Simulation summary

When TlTaO3 (Fd-3m) is calculated with r2SCAN, the theoretical band gap is 0.6 eV.
When interstitial H in Mg2BrCl3 (R-3m) is calculated with r2SCAN+rVV10 with HSE06 band edges, the unpaired-electron count n_unp at a net charge of +1 is 0.00, the unpaired-electron count n_unp at a net charge of 0 is 1 and the unpaired-electron count n_unp at a net charge of -1 is 0.00.
When H vacancy in Cu(C4H4N2)(SCN) (P21) (site 2a at 0.38 0.57 0.39, in equilibrium with the phases into which the crystal would decompose) is calculated with r2SCAN+rVV10 with HSE06 band edges, the formation energy at the VBM for charge state 0 is 2.18 eV and the formation energy at the VBM for charge state -1 is 3.82 eV.
When cubic Cu₃N (under +5.4% shear between [001] and [110]) is calculated with M06, the theoretical minimum direct band gap is 2.224 eV. Experiment gives Cu3N (cubic anti-ReO3, Pm-3m) a smallest direct gap of 1.68 eV (film, 300 K, FTIR transmission and reflection).
We ran r2SCAN+rVV10 with HSE06 band edges on carbon incorporated on the bismuth sublattice in Sr₄BiI₅ (C2/m) (remark: further charges may be stable) and found that its (0/−) defect level above the top of the valence band is 0.79 eV and its (0/−) defect level below the bottom of the conduction band is 1.19 eV.
When BaCa2Mg3 (P4/mmm) is calculated with r2SCAN, the average Ba Bader charge is 0.89 e, the average Ca Bader charge is 1.19 e and the average Mg Bader charge is -1.09 e.
We ran revPBE on tetradymite-type Sb₂Te₂Se (remark: it relaxed far from the starting structure) and found that its a is 4.269 Å and its unit-cell edge length c is 41.884 Å. In experiments on it, a = 4.188, c = 29.937 Å (tetradymite type).
When W₄₀Ni₂₅Si₁₀P₂₅ glass is calculated with r2SCAN (remark: a learned potential made the glass), the Kubo-Greenwood resistivity at room temperature is 218 μΩ·cm.
We ran v2-sregTM on Nb₂W₂MoC₅ (P3m1) and found that its density of states within about 0.4 eV of the Fermi energy is 0.431 states/eV per atom.
When Be2CdZn2S5 (R3m) (+2% biaxial strain in the (11-20) plane) is calculated with PBEsol, the lowest ω_opt(Γ) (< 0 if imaginary) is 44.10 cm^-1.
When LuCo₃B₂ (P6/mmm) is calculated with PBE+D3, the Co spin moment is 0.00 μB.
When Zr₂WAl₃ (R3̄m) is calculated with r2SCAN, the reflectance trough wavelength is 510 nm and the R_min at the reflectivity dip is 46 %.
We ran Eliashberg theory (on r2SCAN's linear response, with PBEsol's spin-orbit correction) on YMgAu (P-62m) and found that its r2SCAN electronic specific heat coefficient γ, including any spin-orbit correction is 7.04 mJ/(mol K²), its anisotropic Eliashberg Tc (r2SCAN, with any spin-orbit correction) is 0.3 K, its total EPC strength is 0.41, its isotropic Eliashberg Tc (r2SCAN, SOC-corrected where applicable) is 0.2 K, its London magnetic penetration depth of the defect-free crystal (r2SCAN plus any SOC correction) is 63 nm and its r2SCAN superconducting coherence length in the clean limit, including any spin-orbit correction is 1613 nm.
When CsBe₄As₃ (P4/mmm) is calculated with B3PW91, the theoretical minimum direct band gap is 1.817 eV.
When C₁₅H₉BrN₂O (P1̄) is calculated with r2SCAN+rVV10, the formation enthalpy is 0.0 eV atom⁻¹.
When Y₂AuZn₂ (C2/m) is calculated with r2SCAN, the ε2^inter(3 eV) is 6.4 and the ε2^inter(5 eV) is 6.6.